| formula | space group | system | method | remark | result | observed |
|---|---|---|---|---|---|---|
| lanthanum yttrium hydride LaYH<sub>4</sub> | P4/nmm | 2/2 superlattice | r2SCAN | - | density of states within about 0.4 eV of the Fermi energy 0.256 states/eV per atom | - |
| intermetallic HfZr<sub>6</sub>Ti | Amm2 | - | r2SCAN | - | DOS at E<sub>F</sub> with SOC 0.78 per eV per atom; E<sub>coh</sub> (SOC) 5.49 eV per atom | - |
| intermetallic Fe<sub>2</sub>Al<sub>3</sub>Ga | C2 | - | PBEsol | without LO-TO splitting | highest Γ-point phonon frequency 485 cm⁻¹ | - |
| niobium bismuth antimonide Nb<sub>6</sub>BiSb | Pm-3 | - | r2SCAN | - | Nb 4d projected DOS at the Fermi level (states/eV per Nb atom) 0.40; Bi 6s projected DOS at the Fermi level (states/eV per Bi atom) 0.005; Bi 6p projected DOS at the Fermi level (states/eV per Bi atom) 0.023; Sb 5s projected DOS at the Fermi level (states/eV per Sb atom) 0.004; Sb 5p projected DOS at the Fermi level (states/eV per Sb atom) 0.031 | - |
| hexagonal-diamond germanium | P6<sub>3</sub>/mmc | biaxial ε<sub>∥</sub> = +3%, (11-20) plane | rSCAN | - | atomic volume 24.0 Å³/atom | unstrained Ge (Fd-3m): volume = 22.63 Å³/atom (298 K, diffraction) |
| barium iron titanium oxide Ba<sub>4</sub>FeTi<sub>2</sub>O<sub>10</sub> | Cmce | - | r2SCAN+U and HSE06 | - | clamped-ion dielectric permittivity ε(∞) 4.35; ε<sub>ionic</sub> 21.2; index of refraction (n) 2.09; linear birefringence 0.074; optical reflectivity at photon energies below E<sub>g</sub> 0.124; electronic polarisability 31.3 Å³ per formula unit | - |
| Na<sub>3</sub>Sc<sub>2</sub>(PO<sub>4</sub>)<sub>3</sub> | Cc | - | r2SCAN | - | atomic volume 13.1 Å³/atom | volume = 13.03 Å³/atom (diffraction) |
| alpha-tetraphosphorus pentasulfide | - | - | r2SCAN+rVV10 | - | atomic volume 23.8 Å³/atom | P4S5 (P21/m): volume = 23.20 Å³/atom (diffraction) |